DFT results

Task: estimate the r2SCAN+rVV10 result for the P2₁2₁2 Pd₇Se₄(110)/P6₃mc ZnO(101̄0) interface.
Answer: smallest cross-interface atomic separation 2.15 angstrom

Task: estimate the r2SCAN with HSE06 band edges result for a CoSi₂/InGaP₂(001) Schottky junction (remark: this method failed a lab check: a barrier's change between two contacts on one III–V crystal; this method failed a lab check: a barrier's change between two nitrides or other such compounds on Si or Ge).
Answer: Φ_Bn 0.95 eV and Φ_Bp 0.78 eV

Task: estimate the GGA-PBEsol result for MnCoSi2 (P21).
Answer: bulk elastic modulus 232 GPa

Task: estimate the vdW-DF-cx result for thortveitite (Sc₂Si₂O₇) (C2/m, no. 12) (P = 3 GPa).
Answer: calculated band-gap energy 4.52 eV

Q: What does r2SCAN+rVV10 with HSE06 band edges give for a C-on-As substitution (C_As) in Al₂InAs₃ (Cc, no. 9) (4a site (0.13, 0.26, 0.87), most favorable growth conditions for the defect)?
A: The defect formation energy E^f for a mid-gap Fermi level is 1.36 eV.

Q: What does r²SCAN give for CaC₆ (P6₃/mmc, no. 194)?
A: The electric field gradient V_zz at Ca is -3.85 ×10²¹ V/m², the electric field gradient asymmetry η at the calcium nucleus is 0.00, the Ca quadrupolar coupling magnitude is 3.80 MHz, the highest zero-field quadrupole resonance frequency of the Ca nuclei is 0.814 MHz, the electric field gradient V_zz at C is 0.36 ×10²¹ V/m² and the electric field gradient asymmetry η at the carbon nucleus is 0.16.

Q: What does WC give for a (110) slab of W₃V (Fm3̄m, no. 225) (8.8 Å thick film)?
A: The work function φ is 4.85 eV.

Q: What does r²SCAN give for open-framework Si (Si24)?
A: The elastic modulus c11 is 171 GPa, the elastic modulus c12 is 37.2 GPa, the elastic modulus c13 is 36.5 GPa, the elastic modulus c22 is 207 GPa, the elastic modulus c23 is 43.1 GPa and the elastic modulus c33 is 152 GPa.

Q: What does r²SCAN give for Rh4ZnAl3 (Pmmm)?
A: The mean interband ε″ (800–2500 nm) is 21.

Q: What does HISS give for the (11-20) surface of C40 TiSi2 (P6222) (6.2 Å film) (remark: doubtful: it includes the strain energy of another functional's geometry)?
A: The surface energy γ is 2.03 J m-2.

Q: What does HISS give for Ni₆TiGe₆ (P6/mmm, no. 191)?
A: The magnetic moment is 0.15 μB/atom.

Q: What does r2SCAN+rVV10 give for the 2D heterostructure MoSi₂N₄/MoSTe?
A: The interfacial binding energy (E_b) is 19.2 meV/Å², the vertical distance between the layers is 3.60 angstrom and the interface dipole is -0.132 eV.

Q: What does HISS+SOC give for a two-dimensional (2D) nanosheet of Bi₂BaO₄ (C2/m, no. 12) (1 ML)?
A: The calculated band-gap energy is 4.64 eV.

Task: estimate the r²SCAN result for Ca₂Sr (I4/mmm, no. 139).
Answer: formation enthalpy 0.02 eV atom⁻¹

Task: estimate the r²SCAN result for Zn₂MnBa₂Sb₂O₂ (I4/mmm, no. 139) (remark: without LO-TO splitting).
Answer: maximum zone-center phonon frequency (no LO-TO splitting) 345 cm^-1

Task: estimate the r²SCAN result for PuKO₄ (C2/c, no. 15).
Answer: energy offset ΔE to the next same-spin valence band 0.01 eV

Task: estimate the r2SCAN + spin-orbit coupling result for holes in Ca₂Ba₂Sb₂O (I4/mmm, no. 139) (remark: The undoped crystal's own electrons and holes change the coefficient by 10 μV/K or more up to 10¹⁸ per cm³ at 600 K and up to 10¹⁹ at 900 K, and the second set's often at heavier doping and lower temperature too. Those values hang on the gap, and on giving electrons and holes the same relaxation time. r2SCAN usually makes a gap too narrow. HSE06 gives these bands a gap of 0.72 eV).
Answer: thermoelectric power at 600 K and a carrier density of 1e+18 cm⁻³ 445 μV/K, thermoelectric power at 600 K and a carrier density of 1e+19 cm⁻³ 267 μV/K, thermoelectric power at 600 K and a carrier density of 1e+20 cm⁻³ 104 μV/K and thermoelectric power at 600 K and a carrier density of 1e+21 cm⁻³ 47 μV/K

Task: estimate the r2SCAN shifted to the HSE06 gap result for NaLiTl2F8 (P2/m).
Answer: long-wavelength refractive index 1.62, high-frequency relative permittivity 2.63, 589 nm refractive index 1.65, static electronic birefringence 0.024, birefringence Δn at 589 nm 0.026 and V_d 34

Task: estimate the r2SCAN+rVV10 result for NpTb₂Rb₂S₆ (C2/m, no. 12).
Answer: Np-site m_spin magnitude (incl. SOC, excl. 4f moments) 2.79 Bohr magnetons

Task: estimate the r2SCAN+rVV10 result for the Pbcn Mo₂C(010)/R3̄c Al₂O₃(011̄2) interface (remark: this method failed a lab check: work of separation).
Answer: ideal work of separation 2.76 J m-2

Task: estimate the HSE result for a defect pair of a P-on-Si substitution and a P-on-Si substitution (P_Si–P_Si) in zircon-type ZrSiO₄ (remark: some electrons of P_Si–P_Si(-4) may be the host's own; P_Si–P_Si(-4) may not be converged).
Answer: ε(-4/-2) − E_v 6.15 eV and E_c − ε(-4/-2) 0.30 eV

Task: estimate the PET-OMat-S (machine-learned potential) result for Mn5Si (Cmmm) (at 2 GPa) (remark: without LO-TO splitting).
Answer: maximum zone-center phonon frequency (no LO-TO splitting) 375 cm^-1

Task: estimate the r2SCAN+rVV10 result for NH₄BC₄N₄ (I4₁/a, no. 88).
Answer: shortest H–N distance 1.03 angstrom, shortest C–N distance 1.15 angstrom and shortest C–B distance 1.58 angstrom

Task: estimate the r2SCAN shifted to the HSE06 gap result for Cu₂BiLaO₂Se₂ (P4mm, no. 99).
Answer: long-wavelength refractive index 3.01, high-frequency relative permittivity 9.05, 589 nm refractive index 3.25, static electronic birefringence 0.177, birefringence Δn at 589 nm 0.018 and optical absorption edge at 1 μm⁻¹ (direct transitions only) 1.06 eV

Q: What does r2SCAN+U and HSE06 give for V₄Sr₄O₁₁ (Pm, no. 6)?
A: The elastic modulus c44 is 78.6 GPa, the elastic modulus c55 is 73.0 GPa, the elastic modulus c66 is 88.8 GPa, the elastic modulus c15 is 11.2 GPa, the elastic modulus c25 is 12.0 GPa and the elastic modulus c35 is 10.2 GPa.

Task: estimate the PET-OMAD-S (machine-learned potential) result for hexagonal close-packed Ca.
Answer: cell volume per atom 40.6 Å^3/atom
In experiments on Ca (Fm-3m), the volume is 43.34 Å³/atom (diffraction).

Q: What does r2SCAN+rVV10 with HSE06 band edges give for a Fe-on-Ga substitution (Fe_Ga) in Ga₂Ag₂TeSe₃ (C2, no. 5)?
A: The zero-phonon line (ZPL) for hole capture at q = -1 is 0.95 eV, the lattice relaxation energy for hole capture by the -1 charge state is 0.09 eV, the PL band maximum ħω_max for radiative capture of a VBM hole in charge state -1 is 0.86 eV and the luminescence band width at room temperature for capture of a hole by the defect with charge -1 is 0.16 eV.

Q: What does GGA-PBEsol give for AuAg₂Pd₆Mg₃ (C2/m, no. 12) ((001)-plane biaxial strain: +1.6%, cell clamped out of plane)?
A: The electronic DOS in a window of about ±0.4 eV centered on the Fermi energy is 0.423 states/eV per atom, the E(ε) − E(0) is 7.564 meV per atom and the mean in-plane normal stress in the tension-positive convention is 4.694 GPa.

Task: estimate the r²SCAN result for η-Co₃W₃N.
Answer: electric field gradient V_zz at W 14.0 ×10²¹ V/m², electric field gradient asymmetry η at the tungsten nucleus 0.45, electric field gradient V_zz at N -0.55 ×10²¹ V/m², electric field gradient asymmetry η at the nitrogen nucleus 0.00, N quadrupolar coupling magnitude 0.273 MHz and highest zero-field quadrupole resonance frequency of the N nuclei 0.205 MHz

Task: estimate the r2SCAN+U+rVV10 result for FeLi₂I₄ (P4̄2m, no. 111).
Answer: electron DOS effective mass 15 mₑ, conduction band effective density of states N_c at room temperature 1.5e+21 cm^-3, spacing of the two lowest conduction bands in the spin channel of the CBM 0.15 eV, effective mass of a hole (m*_h) 5.2 mₑ, m*_DOS,h 6.0 mₑ and effective density of states for holes at room temperature 3.7e+20 cm^-3

Task: estimate the r²SCAN result for SnPd₄Mg₂Y (R3̄m, no. 166).
Answer: interband imaginary permittivity ε″ at 3 eV 11 and interband imaginary permittivity ε″ at 5 eV 6.0

Task: estimate the r²SCAN result for CaGe₂O₅ (Pbam, no. 55) (temp. 300 K).
Answer: lattice contribution to the thermal conductivity along a within one grain of size 100 nm 4.2 W/m-K, b-axis lattice thermal conductivity of a single 100 nm grain 6.9 W/m-K and lattice thermal conductivity along the c axis within a single 100 nm grain 7.4 W/m-K